Computed values

formula & space group & system & theory & remark & result & measured \\
\hline
BaMg₄Si₂ & Cmmm & - & r2SCAN & - & color coordinate L* 81; redness (a*) 0.00; yellowness (b*) -2; CIELAB chroma 2 & - \\
Rb₃Pr₃P₄S₁₆ & P1̄ & Mg atom occupying a Pr lattice site, site 2i at 0.25 0.47 1.0, in the growth that favours it most & r²SCAN+rVV10 with HSE06 band edges & further charges may be stable & formation energy ΔE_f with the Fermi level at the center of the bandgap -0.13 eV & - \\
NiIr₂S₄ & Fd3̄m & - & r2SCAN & - & main component V_zz of the EFG tensor at Ni -1.86 ×10²¹ V/m²; EFG asymmetry parameter η at the Ni site 0.00; magnitude of e²qQ/h at the Ni site 7.30 MHz; position of the highest-frequency peak in the nickel NQR spectrum 3.65 MHz; main component V_zz of the EFG tensor at S -1.33 ×10²¹ V/m²; EFG asymmetry parameter η at the S site 0.00 & - \\
tetragonal BaO2 & I4/mmm & - & an estimate of Ce³⁺'s light (r²SCAN+U ΔSCF and a learned potential's force constants, scaled to measurement) & - & estimated photon energy of 5d → 4f emission from trivalent cerium 2.76 eV & - \\
NiRh₁₂Ir₃ & P4/mmm & - & r2SCAN & - & magnetization M 0.12 μ_B/atom & - \\
Cu₂SiSe₃ & Imm2 & at 2 GPa & r2SCAN & without LO-TO splitting & highest Γ-point phonon frequency 440 cm⁻¹ & - \\
ordered Hf₀.₅Zr₀.₅O₂ & P4̄m2 & mobile electrons & HSE06+SOC & - & maximum power factor per unit relaxation time (PF/τ) at room temperature 12 ×10¹⁰ W/(m K² s); maximum power factor per unit relaxation time (PF/τ) at 600 K 33 ×10¹⁰ W/(m K² s); maximum power factor per unit relaxation time (PF/τ) at 900 K 50 ×10¹⁰ W/(m K² s) & - \\
ScCoAl₅ & P4/mmm & - & PBEsol & - & lowest optical phonon frequency at Γ (imaginary shown as negative) 178.9 cm⁻¹; phonon-limited in-plane resistivity ρ_ab at room temperature 8.886 μΩ cm; c-axis resistivity due to electron-phonon scattering at room temperature 19.70 μΩ cm; λ_e-ph 0.201; electron mean free path λ (300 K) 15.11 nm & - \\
Nb6CoGa2 & P-62m & - & r2SCAN & - & Im ε_inter at ħω = 0.5 eV 58; Im ε_inter at ħω = 0.75 eV 67; Im ε_inter at ħω = 1 eV 41; Im ε_inter at ħω = 1.25 eV 41; Im ε_inter at ħω = 1.5 eV 35; Im ε_inter at ħω = 2 eV 27 & - \\
LiLa₄AuO₈ & Cmmm & holes in the valence band & r²SCAN+SOC & - & S (300 K, doping 1e+18 cm⁻³) 708 μV K⁻¹; S (300 K, doping 1e+19 cm⁻³) 510 μV K⁻¹; S (300 K, doping 1e+20 cm⁻³) 312 μV K⁻¹; S (300 K, doping 1e+21 cm⁻³) 120 μV K⁻¹ & - \\
BiSbTeSe₂ & R3m & - & HSE06 & - & computed min. direct gap 0.74 eV & BiSbTeSe2 (tetradymite solid solution, R-3m): band gap = 0.3 eV (77 K, scanning tunneling spectroscopy) \\
HfTa₂Nb₃C₆ & P3m1 & - & rev-vdW-DF2 & - & DOS within ~0.4 eV of E_F 0.324 states/eV per atom & - \\
CsZr2(AsO4)3 & R-3c & at 300 K & r2SCAN & - & median v_g (heat carriers) 2.2 km s⁻¹ & - \\
W2CoRh & Pmm2 & - & HSE06 & - & volume 13.6 Å^3/atom & - \\
FrRbK₂Br₂Cl₂ & P2/m & - & PBEsol & - & static dielectric constant 6.5 & - \\
ScPSe2S2 & P-1 & - & r²SCAN+rVV10 & - & scandium phonon band centre 202 cm⁻¹; phosphorus phonon band centre 389 cm⁻¹; selenium phonon band centre 140 cm⁻¹; sulfur phonon band centre 252 cm⁻¹ & - \\